Calculated properties

Formula	Symmetry	Functional	Result	measured
K2NaGaP2	Ibam	r2SCAN+rVV10	volume 24.9 Å^3/atom	volume 25.56 Å³/atom (diffraction)
tetragonal Na2SrGeO4	#121	r²SCAN	shear modulus μ 22.9 GPa; E-modulus 62.2 GPa	-